compound & symmetry & functional & cell volume per atom [Å³ per atom] & lab value \\
\hline
Mg-Ti compound MgTi & P-6m2 & EAM (force field) & 20.0 & - \\
calcium copper silicide Ca2CuSi & R3m & r2SCAN & 27.3 & - \\
niobium ruthenium nitride Nb3RuN4 & P-3m1 & PET-MAD-S 1.6 (machine-learned potential) & 10.6 & - \\
S & P3221 & r2SCAN+rVV10 & 23.8 & S (Fddd): volume 25.78 Å³/atom (diffraction) \\
C22H32NiO4P2S4 & P-1 & r2SCAN+rVV10 & 9.9 & - \\
Ga2S2Te & Cc & r2SCAN+D3(BJ) & 25.3 & - \\
HgSO4 & F-43m & r2SCAN & 25.0 & HgSO4 (Pmn21): volume 12.59 Å³/atom (diffraction) \\
GaAl3P3N & Pmm2 & PET-OMAD-S (machine-learned potential) & 17.3 & - \\